{"compound": "ScMoSi", "space_group": "Pnma", "method": "r2SCAN", "average energy of a set of vacancies [eV]": 3.08}
{"compound": "lead titanate (PbTiO3)", "space_group": "C2/c", "system": "missing oxygen atom, 8f (0.1, 0.32, 0.42)", "method": "HSE06", "remark": "further charges may be stable", "(+2/0) defect level above the top of the valence band [eV]": 3.11, "(+2/0) defect level below the bottom of the conduction band [eV]": 0.74}
{"compound": "YBiO3", "space_group": "Pnma", "method": "GW (G0W0 from r2SCAN)", "calculated band gap [eV]": 4.42, "observed": "YBiO3 (defective fluorite-type cubic, Fm-3m): smallest direct gap = 3.6 eV (film, spectroscopic ellipsometry and optical transmission)"}
{"compound": "amorphous 77.3ZnO-22.7In2O3 (mol%)", "method": "r2SCAN", "remark": "a learned potential made the glass", "static dielectric constant": 13.276}
{"compound": "Ba2Ni7F18", "space_group": "P-1", "method": "r2SCAN+U", "formation energy relative to the convex hull [meV/atom]": 0.0, "volumetric mass density [g cm⁻³]": 5.13}
{"compound": "CaGa2Se2S2", "space_group": "Cccm", "system": "at a temperature of 300 K", "method": "r2SCAN", "cubic force at classical thermal amplitudes (% of harmonic)": 17, "percentage share of four-phonon interactions in the scattering of heat-conducting phonons": 19, "percentage contribution of tunneling to thermal conductivity": 12}
{"compound": "cinnabar (mercury sulfide)", "system": "under biaxial strain of +3% in the (0001) plane, other dimensions fixed", "method": "SOGGA", "calculated band gap [eV]": 1.58, "observed": "unstrained HgS (hexagonal, P3121): band gap = 2.0 eV (300 K)"}
{"compound": "ZrPdSn", "space_group": "F-43m", "system": "electrons", "method": "r2SCAN + spin-orbit coupling", "remark": "The undoped crystal's own electrons and holes change the coefficient by 10 μV/K or more up to 10¹⁸ per cm³ at 600 K and up to 10¹⁹ at 900 K, and the second set's often at heavier doping and lower temperature too. Those values hang on the gap, and on giving electrons and holes the same relaxation time. HSE06 gives these bands a gap of 0.63 eV", "highest power factor normalised by the relaxation time at 300 K [×10¹⁰ W/(m K² s)]": 13, "highest power factor normalised by the relaxation time at 600 K [×10¹⁰ W/(m K² s)]": 36, "highest power factor normalised by the relaxation time at 900 K [×10¹⁰ W/(m K² s)]": 62}